rock-salt SSr (space group Fm-3m)
functional: DFT (LDA)
volume per atom: 25.9 Å³ per atom
observed: volume 27.26 Å³/atom (diffraction)

Sr2ZnSb2 (space group Ibam)
functional: DFT-PBE
net magnetic moment μ: 0.00 μB/atom

F5FeK3 (space group C2/c)
functional: r2SCAN+U
remark: the magnetic order is undecided
maximum atomic magnetic moment μ_max: 3.43 Bohr magnetons
spontaneous magnetization: 0.33 T
energy gain of the FM state over the most stable alternative spin configuration: 0.0 meV per magnetic atom

Cu4Si2U (space group Cmmm)
functional: DFT-r2SCAN
net magnetic moment μ: 0.00 μB/atom

LaY2O3Br3 (space group C2/m)
functional: DFT-r2SCAN
volume per atom: 21.8 Å³ per atom

La3N4P2Ta2 (space group I4/mmm)
functional: DFT-r2SCAN
formation energy from the elements: -1.55 eV/atom

CV2 (space group P-3m1)
functional: DFT-PBEsol
ρλ perpendicular to the c-axis: 24.52 10⁻¹⁶ Ω m²
ρ_0 × λ (∥ c): 21.87 10⁻¹⁶ Ω m²

SrSeO3 (space group P21/m)
functional: the Bethe-Salpeter equation (on r2SCAN's bands)
BSE binding energy of the lowest singlet exciton: 1.010 eV
energy offset ΔE of the lowest optically bright exciton from the lowest singlet state: 0.000 meV
total oscillator strength of the lowest bright exciton: 0.84 per nm³
f_osc (first bright exciton, optimal polarization): 2.5 per nm³
E(S_1) − E(T_1): 774.4 meV

LiPt2Zn (space group Fm-3m)
functional: DFT-r2SCAN
ρ: 14.39 g/cm^3
signed distance to the hull of all other phases (positive above): 7 meV/atom
energy of cohesion: 4.24 eV/atom
N(E_F): 0.28 per eV per atom

zinc-blende AlSb, 6 GPa
functional: DFT-HSE06
calculated direct band gap: 3.080 eV
observed: AlSb (F-43m) at ambient pressure: smallest direct gap 2.3 eV

Ba2CuN2Rh (space group Pmmm)
functional: DFT-r2SCAN
formation energy from the elements: -0.49 eV/atom

alpha-GeSe (space group Pnma)
functional: r2SCAN+rVV10
ρ: 5.36 g/cm^3
signed distance to the hull of all other phases (positive above): 26 meV/atom
energy of cohesion: 3.59 eV/atom
observed: density 5.529 g/cm³ (orthorhombic), cohesive energy 642 kJ/mol (heats of formation)

zinc-blende CdTe, 4 GPa
functional: DFT-PBEsol
electron effective mass m*: 0.07 m0
observed: CdTe (zincblende, F-43m) at ambient pressure: electron mass 0.11 m_e (300 K)

ScCuSn (space group F-43m)
functional: DFT-PBEsol
min. optical phonon freq. at Γ (imag. as negative): 185.7 cm⁻¹

PbBr2 (space group P3m1), sheet, 2 layers
functional: r2SCAN+rVV10
surface electron affinity χ: 4.15 eV

Cu3CdSeI3 (space group P-3m1)
functional: r2SCAN+D4
remark: or more
highest hole effective mass in any crystal direction: 50 m0

CdO4Sr2Zn (space group P21/m)
functional: DFT-HSE06
volume per atom: 14.4 Å³ per atom

P3Sr (space group C2/m)
functional: DFT-r2SCAN
formation energy from the elements: -0.78 eV/atom

δ-H2Ti (space group Fm-3m), 6 GPa
functional: MACE-MPA-0 (machine-learned potential)
volume per atom: 6.9 Å³ per atom
observed: H2Ti (Fm-3m) at ambient pressure: volume 7.42 Å³/atom (diffraction)

antifluorite K2Te
functional: DFT-r2SCAN
volume per atom: 45.6 Å³ per atom
observed: volume 46.50 Å³/atom (diffraction)

MoO6W (space group P4mm)
functional: r2SCAN+D4
net magnetic moment μ: 0.00 μB/atom

AlGaP2 (space group P-4m2)
functional: PET-OMAD-S (machine-learned potential)
transverse elastic wave velocity in the polycrystal: 3.670 km s⁻¹
Debye temperature Θ_D from the average sound velocity: 445.8 K

Al2GaN4Sc (space group R3m)
functional: DFT-PBEsol
min. optical phonon freq. at Γ (imag. as negative): 131.1 cm⁻¹

AlB2-type B2Y
functional: DFT-r2SCAN
ρ: 5.037 g/cm^3
⟨d_NN⟩: 2.175 Å
a-axis lattice constant: 3.300 Å
cell parameter along the c axis: 3.863 Å
⟨d⟩ from the B site to its 3 NNs: 1.905 Å
observed: density 5.07 g/cm³ (AlB2 type, calculated from lattice constants, X-ray density), a = 3.304, c = 3.846 Å (diffraction)

Pt2Se3Tl (space group P-3m1)
functional: r2SCAN+rVV10
bulk modulus: 42 GPa

TiSnSe4 (space group P2/m), sheet, 2 layers
functional: PBE+D3(BJ)
energy of cleavage: 0.44 J/m²

L12 ScPt3 (space group Pm-3m)
functional: DFT-PBEsol
volume per atom: 15.4 Å³ per atom
observed: volume 15.50 Å³/atom (diffraction)

Cs2I4Sn (space group Cmce)
functional: r2SCAN+rVV10
net magnetic moment μ: 0.00 μB/atom

CdMoTi2 (space group P4/mmm)
functional: r2SCAN+rVV10
formation energy from the elements: -0.13 eV/atom

BaO6SrZr2 (space group Cmmm)
functional: DFT-PBEsol
volume per atom: 14.2 Å³ per atom

CoLiNiO3 (space group C2/m)
functional: r2SCAN+U
ρ: 5.63 g/cm^3
signed distance to the hull of all other phases (positive above): 26 meV/atom

C7O21Pb6Sn (space group R3)
functional: DFT-HSE06
calculated VBM–CBM gap: 4.40 eV